First-principles data

DFT-HSE06 run on cesium sodium promethium chloride Cs2NaPmCl6 (space group No. 225) (remark: 4f levels left out) finished: computed minimum direct band gap = 6.35 eV
optB88-vdW run on PrAlO3 (space group R-3c) (remark: 4f levels left out) finished: computed minimum direct band gap = 4.17 eV
DFT-HSE06 run on NpICl3 (space group No. 11) finished: computed minimum direct band gap = 2.03 eV
DFT-HSE06 run on potassium lead manganese chloride KPbMnCl6 (space group No. 15) finished: computed minimum direct band gap = 1.68 eV, computed band gap in the presence of spin-orbit coupling = 1.67 eV
DFT-r2SCAN run on cesium lithium thorium oxide CsLiThO3 (space group No. 63) finished: computed minimum direct band gap = 4.42 eV, computed band gap in the presence of spin-orbit coupling = 4.18 eV
DFT-HSE06 run on RbAgHfTe3 (space group P21/m) finished: computed minimum direct band gap = 0.85 eV, computed band gap in the presence of spin-orbit coupling = 0.66 eV
DFT-HSE06 run on Sr2Sb2O2S3 (space group C2/m) finished: computed minimum direct band gap = 1.75 eV, computed band gap in the presence of spin-orbit coupling = 1.59 eV, computed smallest same-k valence-to-conduction gap with SOC = 1.70 eV; vs observed: Sr2Sb2O2S3 (P21/c): band gap 2.44 eV (powder, diffuse reflectance)
DFT-HSE06 run on PdGeO4 (space group No. 12) finished: computed minimum direct band gap = 3.41 eV, computed band gap in the presence of spin-orbit coupling = 3.12 eV
G0W0@r²SCAN run on orthorhombic LaInO3 (space group Pnma), on the r2SCAN structure finished: computed minimum direct band gap = 4.69 eV
DFT-HSE06 run on FeV(PO4)2F2 (space group No. 2) finished: computed minimum direct band gap = 2.45 eV
r²SCAN+U run on strontium calcium plutonium oxide Sr2CaPuO6 (space group No. 14) finished: computed minimum direct band gap = 1.29 eV
DFT-HSE06 run on rubidium fluoride Rb2F13 (space group No. 2) finished: computed minimum direct band gap = 3.96 eV